First-principles data

- CaZn(CO3)2 (P-421m): an estimate of Ce³⁺'s light (PBEsol ΔSCF and a learned potential's force constants) estimated ΔE_Stokes(Ce³⁺) 0.18 eV, predicted full width at half maximum of each of the two Ce³⁺ emission sub-bands at 300 K 187 meV
- LaAlBr6 (Pnna): an estimate of Ce³⁺'s light (PBEsol ΔSCF and a learned potential's force constants) estimated ΔE_Stokes(Ce³⁺) 0.19 eV, predicted full width at half maximum of each of the two Ce³⁺ emission sub-bands at 300 K 169 meV
- Ca3PI3 (I4132): an estimate of Ce³⁺'s light (r2SCAN+U ΔSCF and a learned potential's force constants) estimated ΔE_Stokes(Ce³⁺) 0.17 eV, predicted full width at half maximum of each of the two Ce³⁺ emission sub-bands at 300 K 160 meV
- Cs8Na4La4H8OF14 (Pmm2): an estimate of Ce³⁺'s light (r2SCAN+U ΔSCF and a learned potential's force constants) estimated ΔE_Stokes(Ce³⁺) 0.29 eV, predicted full width at half maximum of each of the two Ce³⁺ emission sub-bands at 300 K 320 meV
- Ba2MgS3 (Pnma): an estimate of Ce³⁺'s light (r2SCAN+U ΔSCF and a learned potential's force constants) estimated ΔE_Stokes(Ce³⁺) 0.15 eV, predicted full width at half maximum of each of the two Ce³⁺ emission sub-bands at 300 K 152 meV